DFT results

r2SCAN+rVV10 gives AgBr₅Cl₄ (space group I4̄, no. 82) a formation energy per atom of -0.17 eV atom⁻¹.
r²SCAN predicts that antifluorite dipotassium selenide has a formation energy per atom of -1.30 eV atom⁻¹. Experimentally, it has a formation enthalpy of -373 kJ/mol, or -1.29 eV/atom (CaF2 structure (C1), 298 K).
SCAN gives α-manganous sulfide (space group Fm3̄m, no. 225) (biaxially strained by +2.4% in the (001) plane) (remark: not the ground state) a density of states N(E) averaged over approximately EF ± 0.2 eV of 0.173 states/eV per atom, an average Fermi velocity of 3.974 10⁵ m/s, a spin polarization near the Fermi level of 25.87 % and a maximum local spin moment of 4.465 Bohr magnetons. Experiment gives unstrained MnS (α, Fm-3m) an ordered moment of 5 μB (for Mn, 4.2 K).
r²SCAN gives Sc₃Zr₃ReTe₂ (space group P6̄2m, no. 189) an average volume per atom of 22.3 A^3/atom.
r2SCAN+rVV10 predicts that Ta₂AsSe₂ (space group R3m, no. 160) has a sliding energy barrier of 1.40 meV/Å².
HSE predicts that TiNb₂Br₆ (space group P1̄, no. 2) has a calculated Eg of 1.26 eV.
r²SCAN gives stannous monofluorophosphate (SnPO₃F) (space group Cc, no. 9) a calculated minimum direct energy gap of 4.45 eV.
r²SCAN gives Heusler Co₂VAl a largest local moment of 1.12 Bohr magnetons, a magnetization of 0.50 T, an abs(P(EF)) of 100 % and an energetic preference for ferromagnetism over the lowest-lying alternative ordering of 106 meV per magnetic atom. In experiments on it, the ordered moment is 0.92 μB (for Co) and the saturation moment per atom is 0.4875 μB.